First-principles data

La4AlGa3O12 [R-3, No. 148] | MACE-MPA-0 (machine-learned potential) | V/N: 12 Å³/atom
TiCoBi [F-43m, No. 216] | DFT-LDA | elastic modulus C44: 45.95 GPa | ν (Hill average): 0.323 | speed of sound (longitudinal, polycrystalline): 4.720 km/s | polycrystalline shear wave velocity: 2.413 km/s | Debye temperature from elastic constants: 312.0 K
rubidium sesquioxide (Rb4(O2)3) [R3c, No. 161] | r²SCAN | ρ: 3.72 g cm⁻³ | ΔE vs. competing phases: -7 meV atom⁻¹ | cohesive energy (E_coh): 3.02 eV per atom | total density of states (TDOS) at E_F: 0.49 per eV per atom [measured: Rb4(O2)3 (I-43d): density 3.53 g/cm³ (273 K)]
KBaAs [P6_3/mmc, No. 194] | r2SCAN+rVV10 | magnetization M: 0.0 μ_B/atom
AuCl [I41/amd] | vdW-DF-cx | ρ: 7.92 g cm⁻³ | ΔE vs. competing phases: 36 meV atom⁻¹ [measured: density 7.6 g/cm³]
t-barium tetrafluorostannate | HSE | computed bandgap energy: 4.8 eV
RhIrAl2 [P4/mmm, No. 123] | GGA-PBEsol | computed bandgap energy: 0.0 eV
rhombohedral lanthanum cobalt oxide, non-spin-polarized | r2SCAN+U | computed direct gap E_g^dir: 1.44 eV [measured: LaCoO3 (rhombohedral distorted perovskite, R-3c): band gap 0.6 eV]
GeAsSe [Pnna, No. 52] | HSEsol | magnetization M: 0.0 μ_B/atom
LuTiH4 [P4/mmm] | GGA-PBE | density of states within about 0.4 eV of the Fermi energy: 0.312 states/eV per atom | mixing energy relative to LuH2 and TiH2 in the Fm-3m structure: 37.18 meV atom⁻¹
CdGeO3 ilmenite [R-3] | r²SCAN | ρ: 6.83 g cm⁻³ | ΔE vs. competing phases: 12 meV atom⁻¹ | cohesive energy (E_coh): 4.33 eV per atom [measured: CdGeO3 (diopside type, C2/c): density 5.7 g/cm³ (direct density measurement)]
antifluorite Na2S [Fm-3m], +1.5% biaxial strain in the (110) plane | DFT-LDA | strain energy: 2.116 meV atom⁻¹ | ⟨σ_∥⟩ (tension positive): 0.994 GPa
HfCrCN [P3m1] | GGA-PBE (remark: not the ground state) | magnetization M: 0.5 μ_B/atom
CaB2S4 [I-4, No. 82] | r²SCAN | V/N: 18 Å³/atom
Ba6HgSn2 [P-62m, No. 189] | GGA-PBE | enthalpy of formation: -0.5 eV per atom
elpasolite Rb2NaYF6 [Fm-3m, No. 225] | r²SCAN | ρ: 3.83 g cm⁻³ | cohesive energy (E_coh): 4.78 eV per atom